Values from experiment

## Mg2Sn (Fm-3m, 12 atoms per cell, 300 K)
Measured results
unit cell volume: 309.2 Å³

## AgInS2 (chalcopyrite, L.T., I-42d, Z = 4, 298 K)
Measured results
unit cell volume: 380.1 Å³

## ZrHg3 (Pm-3m, 4 atoms per cell, X-ray powder diffraction)
Measured results
unit cell volume: 83.18 Å³

## Cs2SiSe4 (C2/m, Z = 4, 298 K, diffraction)
Measured results
unit cell volume: 983.5 Å³

## Ni3As2O8 (P21/c, Z = 4, diffraction)
Measured results
unit cell volume: 560.9 Å³

## C4H3O4Br (P-1, 48 atoms per cell, 299 K, diffraction)
Measured results
unit cell volume: 592 Å³

## NpH2 (Fm-3m, Z = 4)
Measured results
unit cell volume: 152.5 Å³

## Sb2Ti (CuAl2 type, I4/mcm, 12 atoms per cell)
Measured results
unit cell volume: 258.5 Å³

## Ni(TePd)2 (Ibam, 20 atoms per cell, powder X-ray diffraction)
Measured results
unit cell volume: 366.7 Å³

## AlCuEr (Fe2P type, P-62m, 9 atoms per cell)
Measured results
unit cell volume: 168.7 Å³

## AgInSe2 (α-NaFeO2 type, R-3m, hexagonal axes, Z = 3, 300 K, metastable high-pressure phase at 1 bar)
Measured results
unit cell volume: 268.2 Å³

## NdAuSb (YPtAs-type hexagonal, P63/mmc, 12 atoms per cell, 298 K, synchrotron powder XRD)
Measured results
unit cell volume: 299.3 Å³

## Fe3Pt (L12 cubic, Pm-3m, 4 atoms per cell, 300 K)
Measured results
unit cell volume: 52.73 Å³

## Nd2Ir2O7 (cubic pyrochlore, Fd-3m, 88 atoms per cell, 300 K, powder neutron diffraction)
Measured results
unit cell volume: 1115 Å³

## MnH6C6S2N4 (P21/c, 76 atoms per cell, 113 K, diffraction)
Measured results
unit cell volume: 1047 Å³

## C7H8N2O2 (Cc, 76 atoms per cell, 150 K, diffraction)
Measured results
unit cell volume: 726.6 Å³

## RbLaF4 (Pnma, 24 atoms per cell, 295 K, diffraction)
Measured results
unit cell volume: 404.1 Å³

## HfGaRh (P-62m, 9 atoms per cell, X-ray diffraction)
Measured results
unit cell volume: 149 Å³

## NdCu2Si2 (ThCr2Si2 type, I4/mmm, Z = 2, powder, 300 K, X-ray diffraction)
Measured results
unit cell volume: 164 Å³

## SiH14C6N2O2 (P-1, 50 atoms per cell, 194 K, diffraction)
Measured results
unit cell volume: 505.8 Å³

## TiZn2 (hexagonal, P63/mmc, 12 atoms per cell)
Measured results
unit cell volume: 183.4 Å³

## Sr19In8N7 (Fm-3m, Z = 4, X-ray powder diffraction)
Measured results
unit cell volume: 3804 Å³

## Ce4Mo2O11 (P42/n, Z = 4, 294 K, diffraction)
Measured results
unit cell volume: 936.1 Å³

## Tl5Te3 (I4/mcm, Z = 4, diffraction)
Measured results
unit cell volume: 1004 Å³

## Tl2SeO4 (Pnma, 28 atoms per cell, diffraction)
Measured results
unit cell volume: 529.6 Å³

## BiAgOS (tetragonal ZrSiCuAs type, P4/nmm, 8 atoms per cell, powder XRD)
Measured results
unit cell volume: 141.3 Å³

## K6Sn3As5 (Pmmn, Z = 4, diffraction)
Measured results
unit cell volume: 1736 Å³

## InPt5P (P4/mmm, 7 atoms per cell, powder, Rietveld refinement)
Measured results
unit cell volume: 108.9 Å³

## HfSnS3 (Pnma, Z = 4, diffraction)
Measured results
unit cell volume: 468.4 Å³

## Ca3AsBr3 (Pm-3m, Z = 1)
Measured results
unit cell volume: 206.4 Å³

## SiPd (Pnma, Z = 4, diffraction)
Measured results
unit cell volume: 116.1 Å³

## ZrSiO4 (zircon, I41/amd, 24 atoms per cell)
Measured results
unit cell volume: 260.5 Å³